Calculated properties

compound  symmetry  functional  result  lab value
rock-salt yttrium arsenide  -  r2SCAN  enthalpy of formation -1.82 eV atom⁻¹  formation enthalpy = -324 kJ/mol (298 K, thermochemical tables)
Ga2Cu3Au6  P-1, no. 2  HSE06  theoretical VBM–CBM gap 0.00 eV  -